Calculated properties

At the HSE06+D3 level, C$_{5}$BCl$_{2}$MnO$_{5}$ (space group Fdd2, #43) (P = 3 GPa) shows a mean atomic volume of 14.6 Å^3/atom. When C5BCl2MnO5 (Fdd2) at ambient pressure is measured, the volume is 17.30 Å³/atom (173 K, diffraction).
At the r2SCAN+rVV10 level, BiSrNa (space group P$\bar{6}$2m, #189) shows a mean atomic volume of 33.0 Å^3/atom.
According to HISS, Al$_{6}$Pt$_{4}$RhRu (space group I4/mmm, #139) has a mean atomic volume of 13.9 Å^3/atom.
According to r²SCAN, Ta$_{6}$Bi$_{6}$SrBa$_{2}$O$_{27}$ (space group Immm, #71) has a mean atomic volume of 13.6 Å^3/atom.
At the r2SCAN+rVV10 level, C9H13NO10 (space group P-1) shows a mean atomic volume of 8.8 Å^3/atom.
According to r2SCAN, at 300 K with vibrations, W has a mean atomic volume of 16.0 Å^3/atom. As measured, W (Im-3m) has a volume of 15.85 Å³/atom (diffraction).
At the r2SCAN+U level, PuScKBr$_{6}$ (space group P$\bar{3}$1c, #163) shows a mean atomic volume of 36.4 Å^3/atom.
According to HSE12, In$_{2}$AuAg (space group P4/mmm, #123) (P = 10 GPa) has a mean atomic volume of 18.7 Å^3/atom.